DFT results

According to Slack's formula on r2SCAN's elastic constants, AgBiS2 (silver bismuth sulfide) [No. 15] has a phonon thermal conductivity at room temperature (Slack model) of 0.6 W/(m K). In experiments on AgBiS2 (phase not stated), the thermal conductivity is 0.68 W/(m K) (298 K, lattice part, n-type).
At the r2SCAN+rVV10 level, LiGa3I4 (lithium gallium iodide) [No. 139] shows a lithium electric field gradient (V_zz) of -0.056 ×10²¹ V/m², an asymmetry parameter η of the Li EFG tensor of 0.00, a magnitude of C_Q(Li) of 0.054 MHz and a highest pure quadrupole resonance frequency of lithium of 0.027 MHz.
According to rVV10, filled skutterudite Fe4LaSb12 has a bulk modulus B_0 of 80 GPa. In the lab, Fe4LaSb12 (Im-3) shows a bulk modulus of 88.9 GPa (polycrystal, experimental value quoted from Recknagel et al.).
At the HSE06 level, Cl2O5Ra3Tl2 [No. 139] shows a theoretical band gap of 0.0 eV.
According to HSE06 with r2SCAN's spin-orbit shift, a PtSTe/MoSTe heterobilayer has a theoretical E_g(MoSTe) of 1.49 eV and a theoretical E_g(PtSTe) of 1.23 eV.
According to r2SCAN, L21 AlCu2Sc has a phonon energy ħω below which 50% of the resistivity ρ(77 K) arises of 10 meV.
At the r2SCAN level, MgZn3SeTe3 [R3m] shows a lowest zone-center optical phonon frequency (negative if imaginary) of 33.41 cm⁻¹.
According to r2SCAN+rVV10, C5H12N2O [No. 14] has a shortest H–N bond length of 1.01 angstrom, a shortest C–H bond length of 1.09 angstrom and a shortest C–O bond length of 1.26 angstrom.
At the r2SCAN+rVV10 level, BrScSe [No. 59] shows a m_dh* of 1.2 m₀, an effective DOS N_v (T = 300 K) of 3.4e+19 cm^-3 and an energy offset between the first and second valence bands of 0.18 eV.
According to MACE-MPA-0 (machine-learned potential), a neutral Ir vacancy in Ir3In7 [Im-3m] (40-atom cell, Ir-rich) has a formation energy E_f of 0.9 eV.
At the r2SCAN+rVV10 level, the Sr-Pd-In-Bi compound Sr2Pd4InBi3 [No. 115] shows a real part ε_1 of the complex permittivity for 633 nm light of -7.4 and an imaginary dielectric function ε_2(633 nm) of 8.1.
At the r2SCAN level, AlC3V4 MAX phase shows a CIELAB lightness L* of 78, a CIELAB red-green coordinate a* of 1, a colour coordinate b* of 2 and a C* (CIELAB color) of 2.
At the r2SCAN level, KRh2As2 [I4/mmm] shows a magnetic moment of 0.0 μB/atom.
At the PBE+D3 level, Fe2P (iron phosphide) [No. 189] shows a bulk modulus B_0 of 223 GPa. Measurements on it find a bulk modulus of 165 GPa (powder).
At the MACE-MPA-0 (machine-learned potential) level, a neutral Si-on-Ge antisite in La5GeSi2 [Fmmm] (32-atom cell, from the pure elements) shows a formation energy E_f of 0.3 eV.
According to PBE0, the (O_{i}–O_{i}) defect complex in HfZrO4 (hafnium zirconium oxide) [No. 7] (ordered alloy structure) has a binding energy E_b (energy cost of separating the pair) for (O_{i}-O_{i})[0] from O_{i}[0] + O_{i}[0] of 0.15 eV.
According to SCAN+rVV10, the Mg-Rh-Ni-Ag compound Mg4RhNi2Ag [No. 166] (remark: doubtful: it includes the strain energy of another functional's geometry) has an E_f of -0.3 eV/atom.
At the r2SCAN+U+rVV10 level, CsNpVI6 (cesium neptunium vanadium iodide) [No. 149] shows a Np magnetic moment of 3.83 μ_B and a V magnetic moment of -2.70 μ_B.
At the r2SCAN+SOC level, electrons in monoclinic AlNbO4 [C2/m] shows a Seebeck coefficient (1e+18 cm⁻³ doping, 300 K) of -622 μV/K, a Seebeck coefficient (1e+19 cm⁻³ doping, 300 K) of -424 μV/K, a Seebeck coefficient (1e+20 cm⁻³ doping, 300 K) of -230 μV/K and a Seebeck coefficient (1e+21 cm⁻³ doping, 300 K) of -72 μV/K.
At the r2SCAN level, the Ca-Ni-Ga compound Ca2Ni9Ga [No. 65] shows an elastic constant C11 of 212 GPa, an elastic constant C12 of 83.3 GPa, an elastic constant C13 of 97.0 GPa, an elastic constant C22 of 210 GPa, an elastic constant C23 of 88.2 GPa and an elastic constant C33 of 278 GPa.
At the r2SCAN+rVV10 level, Rb2Tl3AgBr6 (rubidium thallium silver bromide) [No. 12] shows a shortest Ag–Br bond length of 2.87 angstrom, a shortest Tl–Br bond length of 3.21 angstrom and a shortest Rb–Br bond length of 3.34 angstrom.
At the r2SCAN+rVV10 level, Bi3Se4 (0001) (R-3m) on SiSe2 (100) (Ibam) shows a d_min (film–substrate) of 3.60 angstrom and an interface dipole potential of 0.10 eV.
According to r2SCAN, Al(OH)3 [P212121] has a density-of-states mass of conduction electrons of 0.43 m₀, a CB effective density of states at room temperature of 7.1e+18 cm^-3, an energy difference between the first and second conduction bands of 2.71 eV, a m_h of 8.7 m₀, a m_dh* of 15 m₀ and an effective DOS N_v (T = 300 K) of 1.5e+21 cm^-3.
According to HSE06, Ga on In's site next to Zn on In's site in bixbyite In2O3 [Ia-3] (remark: shallow levels aren't counted) has a lowest charge at which the defect is stable of -1 e.
At the r2SCAN level, RhAl6Ge2 (rhodium aluminum germanide) [No. 189] shows an average DOS within approximately ±0.2 eV of the Fermi level of 0.174 states/eV per atom.
At the r2SCAN level, Ba2CaBiO6 [Fm-3m] shows a Fermi-level density of states of 0.60 per eV per atom.
At the r2SCAN level, the Sc-Ni-Al compound ScNi5Al2 [No. 139] shows a shortest Ni–Al bond length of 2.43 angstrom, a Ni–Ni nearest-neighbor distance of 2.63 angstrom and a shortest Sc–Ni bond length of 2.63 angstrom.
At the r2SCAN level, K2ThTe3O12 [Pnma] shows an energy offset between the first and second valence bands of 0.00 eV.
According to r2SCAN, Zr3C2 (zirconium carbide) [No. 70] has an atomic volume of 16 A^3/atom.
According to r2SCAN+U, ZnFeF4 (zinc iron fluoride) [No. 65] has a Curie–Weiss temperature of -1.3 K.
At the r2SCAN+U level, Mg2NiTa2O8 (magnesium nickel tantalum oxide) [No. 15] shows a Ni magnetic moment of 1.72 μ_B.
According to r2SCAN+rVV10, Br8H2KOs [No. 2] has a potassium electric field gradient (V_zz) of -1.54 ×10²¹ V/m², an asymmetry parameter η of the K EFG tensor of 0.33, a magnitude of C_Q(K) of 2.25 MHz, a highest pure quadrupole resonance frequency of potassium of 1.15 MHz, a hydrogen electric field gradient (V_zz) of 1.51 ×10²¹ V/m² and an asymmetry parameter η of the H EFG tensor of 0.02.